formula, space group, system, functional, remark, result, experimental value
CaNi4P3, P4/mmm, -, r2SCAN meta-GGA, -, quadrupole coupling size (Ni) 10.1 MHz; highest NQR line (Ni) 5.60 MHz, -
monoclinic GeP, C2/m, -, HSE06 hybrid DFT, -, calculated band gap 1.1 eV, band gap = 0.9 eV
RhInBi, F-43m, "(110) surface, 6.8 Å film", DFT (PBEsol), -, density of states within about 0.2 eV of the Fermi level 0.643 states/eV per atom, -
C14H18N4O2S2Si, C2, -, r2SCAN+rVV10, -, "electrons per atom (filled shells, N 2p) 3.8; band centre from the valence band top (filled shells, N 2p) -4.63 eV; electrons per atom (filled shells, H 1s) 0.7; band centre from the valence band top (filled shells, H 1s) -5.34 eV; electrons per atom (filled shells, Si 3p) 1.3; band centre from the valence band top (filled shells, Si 3p) -7.59 eV", -
"zircon-type HfSiO4(110)/TiO2(100) [P4_2/mnm] junction, coincidence cell 2", -, -, r2SCAN+rVV10 with HSE06 band edges, -, valence offset (film less substrate) -0.808 eV; conduction offset (film less substrate) 3.11 eV, -
Co3Ga2Al, P4/mmm, -, PET-OMat-S (machine-learned potential), -, bulk modulus 172 GPa, -
SrC2O4·H2O, P-1, electrons, r2SCAN + spin-orbit coupling, -, Seebeck coefficient at 600 K (doping 1e+18 per cm³) -747 μV/K; Seebeck coefficient at 600 K (doping 1e+19 per cm³) -549 μV/K; Seebeck coefficient at 600 K (doping 1e+20 per cm³) -350 μV/K; Seebeck coefficient at 600 K (doping 1e+21 per cm³) -152 μV/K, -
Ba3CrN3, P63/m, -, r2SCAN meta-GGA, -, mean on site force constant (Ba) 76 N/m; mean on site force constant (Cr) 598 N/m; mean on site force constant (N) 195 N/m, -
amorphous Si50K30Na20 oxide, -, -, r2SCAN+rVV10, a learned potential made the glass, Cahill-Pohl minimum thermal conductivity at 300 K 0.81 W/(m K); Cahill-Pohl minimum thermal conductivity at high temperature 0.89 W/(m K); longitudinal speed of sound 4.68 km/s; transverse speed of sound 2.64 km/s, -
Nd2MgSnO6, P21/c, -, r2SCAN meta-GGA, -, mean Bader charge (Nd) 2.20 e; mean Bader charge (Mg) 1.76 e; mean Bader charge (Sn) 2.52 e; mean Bader charge (O) -1.45 e, -
Sr3Ga4O9, P-1, -, r2SCAN meta-GGA, -, electron effective mass 0.39 m_e, -
TiNbO3N, P21, -, DD-RSH-CAM with spin-orbit coupling, -, calculated band gap 3.4 eV, -